Task: estimate the r2SCAN result for CrFe₂ in No. 139.
Answer: convex hull distance ΔE_hull 177 meV per atom, cohesive energy Ec 4.10 eV/atom, density of states at the Fermi energy 0.77 per eV per atom, unrenormalized Sommerfeld coefficient γ0 5.43 mJ/(mol K²) and mass per unit volume 7.70 g/cc

Q: What does r²SCAN+rVV10 give for Ba₂N₂I in No. 15?
A: The convex hull distance ΔE_hull is 0.0 meV per atom, the cohesive energy Ec is 4.35 eV/atom, the density of states at the Fermi energy is 0.34 per eV per atom, the unrenormalized Sommerfeld coefficient γ0 is 3.95 mJ/(mol K²), the mass per unit volume is 5.34 g/cc and the formation energy per atom including spin-orbit coupling is -1.245 eV/atom.

Task: estimate the r2SCAN result for HoBi₂O₄I in No. 123.
Answer: heat capacity Cv at 50 K 56.0 J/(mol K), heat capacity Cv at 100 K 99.2 J/(mol K), heat capacity Cv at 200 K 149.6 J/(mol K), heat capacity Cv at 298 K 172.0 J/(mol K), heat capacity Cv at 600 K 192.0 J/(mol K) and heat capacity Cv at 1000 K 196.8 J/(mol K)

Task: estimate the PBEsol+DMFT result for YTiInAl in No. 99 (remark: not the ground state).
Answer: γel 20.716 mJ/(mol K²)

Task: estimate the r2SCAN result for NaTl₂Cu₂F₇ in No. 139.
Answer: convex hull distance ΔE_hull 51 meV per atom, cohesive energy Ec 3.63 eV/atom, density of states at the Fermi energy 0.15 per eV per atom, unrenormalized Sommerfeld coefficient γ0 4.2 mJ/(mol K²), mass per unit volume 6.49 g/cc and formation energy per atom including spin-orbit coupling -2.003 eV/atom

Q: What does r2SCAN give for Mg₄Au₅Ga in No. 123?
A: The convex hull distance ΔE_hull is 38 meV per atom, the cohesive energy Ec is 3.18 eV/atom, the density of states at the Fermi energy is 0.28 per eV per atom, the unrenormalized Sommerfeld coefficient γ0 is 6.7 mJ/(mol K²), the mass per unit volume is 10.98 g/cc and the formation energy per atom including spin-orbit coupling is -0.508 eV/atom.

Q: What does r²SCAN+U give for Rb6CeCl8 in Fm-3m?
A: The convex hull distance ΔE_hull is 48 meV per atom, the density of states at the Fermi energy is 0.41 per eV per atom, the unrenormalized Sommerfeld coefficient γ0 is 14.4 mJ/(mol K²) and the mass per unit volume is 2.64 g/cc.

Task: estimate the r²SCAN+U result for BaV₄O₉ in No. 13.
Answer: mass density at room temperature 4.72 g/cc, bulk modulus K0 in the static approximation 78 GPa, bulk modulus (0 K) 75 GPa, bulk modulus (300 K) 71 GPa, Cp(300 K) 263 J/(mol K) and specific heat (300 K) 0.542 kJ/(kg K)

Q: What does r²SCAN+rVV10 give for Sn3TeSe2 in Immm?
A: The convex hull distance ΔE_hull is 46 meV per atom, the cohesive energy Ec is 3.42 eV/atom, the density of states at the Fermi energy is 0.02 per eV per atom, the unrenormalized Sommerfeld coefficient γ0 is 0.30 mJ/(mol K²), the mass per unit volume is 6.24 g/cc and the formation energy per atom including spin-orbit coupling is -0.356 eV/atom.

Q: What does r2SCAN give for Ba₂SrZn in No. 123?
A: The convex hull distance ΔE_hull is 9 meV per atom, the cohesive energy Ec is 1.94 eV/atom, the density of states at the Fermi energy is 0.87 per eV per atom, the unrenormalized Sommerfeld coefficient γ0 is 8.20 mJ/(mol K²) and the mass per unit volume is 3.75 g/cc.

Q: What does r2SCAN give for Sc₃RuIr₂ in No. 164?
A: The convex hull distance ΔE_hull is 0.0 meV per atom, the cohesive energy Ec is 6.42 eV/atom, the density of states at the Fermi energy is 0.39 per eV per atom, the unrenormalized Sommerfeld coefficient γ0 is 5.58 mJ/(mol K²), the mass per unit volume is 10.45 g/cc and the formation energy per atom including spin-orbit coupling is -0.972 eV/atom.

Task: estimate the r2SCAN result for Hf5N4 in R-3m.
Answer: convex hull distance ΔE_hull 65 meV per atom, cohesive energy Ec 7.34 eV/atom, density of states at the Fermi energy 0.46 per eV per atom, unrenormalized Sommerfeld coefficient γ0 9.81 mJ/(mol K²), mass per unit volume 13.61 g/cc and formation energy per atom including spin-orbit coupling -1.677 eV/atom

Task: estimate the r2SCAN result for MnGe in No. 194.
Answer: convex hull distance ΔE_hull 30 meV per atom, cohesive energy Ec 3.68 eV/atom, density of states at the Fermi energy 0.27 per eV per atom, unrenormalized Sommerfeld coefficient γ0 1.26 mJ/(mol K²) and mass per unit volume 6.51 g/cc
Experimentally, MnGe (P213) has a Sommerfeld coefficient of 16 mJ/(mol K²).

Task: estimate the PBEsol+DMFT at 600 K with a fixed double counting result for Sr₆Ni in No. 63 (double counting: fixed, bands: pbesol, kelvin: 600).
Answer: share of the density of states projected onto magnetic ions at the poorer gap edge in dynamical mean-field theory (0 if there is no gap or a wide band sets it) 0.00 % and electronic heat capacity coefficient by DMFT 18.69 mJ/(mol K²)

Q: What does r2SCAN give for Pd₅Pt₆Cu in No. 71?
A: The convex hull distance ΔE_hull is 13 meV per atom, the cohesive energy Ec is 4.93 eV/atom, the density of states at the Fermi energy is 1.61 per eV per atom, the unrenormalized Sommerfeld coefficient γ0 is 45.5 mJ/(mol K²), the mass per unit volume is 16.49 g/cc and the formation energy per atom including spin-orbit coupling is -0.063 eV/atom.

Task: estimate the r²SCAN+rVV10 result for CsPdNpSe₃ in No. 63.
Answer: cohesive energy Ec 4.35 eV/atom, density of states at the Fermi energy 0.43 per eV per atom, unrenormalized Sommerfeld coefficient γ0 6.06 mJ/(mol K²), mass per unit volume 6.89 g/cc and formation energy per atom including spin-orbit coupling -1.307 eV/atom

Q: What does PET-MAD, harmonic, on a structure that the potential relaxed and DFT didn't give for SrGaSn₅ in No. 36?
A: The MLIP ratio of the top to the bottom of the first phonon gap (1 if gapless) is 1.04, the zero-point energy from a machine-learned potential is 20.6 meV per atom and the harmonic lattice entropy at 298 K from ML force field phonons is 309.4 J/(mol K).

Task: estimate the r2SCAN result for CaPtSi in P213.
Answer: convex hull distance ΔE_hull 0.0 meV per atom, cohesive energy Ec 5.22 eV/atom, density of states at the Fermi energy 0.18 per eV per atom, unrenormalized Sommerfeld coefficient γ0 1.26 mJ/(mol K²), mass per unit volume 6.85 g/cc and formation energy per atom including spin-orbit coupling -1.055 eV/atom

Q: What does PBEsol+DMFT give for NiSn in No. 63?
A: The γel is 2.650 mJ/(mol K²).

Q: What does r2SCAN give for Y₃In₃Al₂ in No. 63?
A: The convex hull distance ΔE_hull is 53 meV per atom, the cohesive energy Ec is 3.90 eV/atom, the density of states at the Fermi energy is 0.68 per eV per atom, the unrenormalized Sommerfeld coefficient γ0 is 12.88 mJ/(mol K²) and the mass per unit volume is 5.64 g/cc.

Task: estimate the r2SCAN result for SnSbO4 in I41md.
Answer: convex hull distance ΔE_hull 154 meV per atom, cohesive energy Ec 4.39 eV/atom, density of states at the Fermi energy 0.10 per eV per atom, unrenormalized Sommerfeld coefficient γ0 1.44 mJ/(mol K²), mass per unit volume 6.56 g/cc and formation energy per atom including spin-orbit coupling -1.518 eV/atom

Q: What does PBEsol+DMFT give for LaRuIrAsP in C2221?
A: The γel is 4.290 mJ/(mol K²).

Q: What does r²SCAN+rVV10 give for CaBi₂O₄ in No. 12?
A: The entropy of lattice vibrations at 50 K is 25.2 J/(mol K), the entropy of lattice vibrations at 100 K is 60.9 J/(mol K), the entropy of lattice vibrations at 200 K is 128.8 J/(mol K), the entropy of lattice vibrations at 298 K is 183.4 J/(mol K), the entropy of lattice vibrations at 600 K is 294.7 J/(mol K) and the entropy of lattice vibrations at 1000 K is 381.5 J/(mol K).
Experiment gives CaBi2O4 (C2/c) a standard entropy of 188.5 J/(mol K) (298.15 K, low-temperature heat capacity).

Q: What does r2SCAN give for ZrPdGa₅ in No. 123?
A: The convex hull distance ΔE_hull is 47 meV per atom, the cohesive energy Ec is 3.87 eV/atom, the density of states at the Fermi energy is 0.35 per eV per atom, the unrenormalized Sommerfeld coefficient γ0 is 5.88 mJ/(mol K²) and the mass per unit volume is 7.50 g/cc.